We ran r²SCAN+U on MoVSr2O6 [Cmme, no. 67] and found that its ΔH_f is -2.79 eV per atom. We ran PET-MAD-S 1.6 (machine-learned potential) on Ba2IrRhTa2F2 [P-4m2] and found that its ΔH_f is -1.36 eV per atom. When MoNb2Se6 [C2/m, no. 12] is calculated with r²SCAN+rVV10, the ΔH_f is -0.85 eV per atom. When Al3Pd2PtZr3 [P-62m, no. 189] is calculated with HSE06 hybrid DFT (remark: doubtful: it includes the strain energy of another functional's geometry), the ΔH_f is -0.98 eV per atom. We ran r²SCAN+U+rVV10 on Fe10O15H2Br2 [C2, no. 5] and found that its ΔH_f is -1.50 eV per atom. When CuGaTe2 [R3m] is calculated with r²SCAN+rVV10, the ΔH_f is -0.26 eV per atom. Experimentally, CuGaTe2 (I-42d) has a formation enthalpy of -168.2 kJ/mol, or -0.4358 eV/atom. We ran r2SCAN meta-GGA on SnTi2Hf [Cmcm, no. 63] and found that its ΔH_f is -0.34 eV per atom. When Mg2AsSbO6 [R-3, no. 148] is calculated with SevenNet-l3i5 (machine-learned potential), the ΔH_f is -1.74 eV per atom. We ran r²SCAN+rVV10 on GaCaCsS3 [Cmcm, no. 63] and found that its ΔH_f is -1.62 eV per atom. We ran r²SCAN+rVV10 on BaYAgTeSe2 [Cmcm] and found that its ΔH_f is -1.67 eV per atom. When Co4Rh2WMo [Amm2, no. 38] is calculated with mBEEF (remark: doubtful: it includes the strain energy of another functional's geometry), the ΔH_f is -0.06 eV per atom. When Sc4GeSe3 [P2/c, no. 13] is calculated with SevenNet-0 (machine-learned potential), the ΔH_f is -1.49 eV per atom. We ran r2SCAN meta-GGA on CaZrO3 [Cmcm] and found that its ΔH_f is -3.56 eV per atom. Measurements on CaZrO3 (Pnma) find a formation enthalpy of -1767 kJ/mol (298 K, Kubaschewski's thermochemical tables). When SnInAu [P4/nmm, no. 129] is calculated with r²SCAN+SOC, the ΔH_f is -0.07 eV per atom. When KNbSe2 [P63/mmc] is calculated with r²SCAN+rVV10, the ΔH_f is -1.20 eV per atom. When SnCu2BeTe4 [I-4, no. 82] is calculated with HSE06 hybrid DFT, the ΔH_f is -0.32 eV per atom.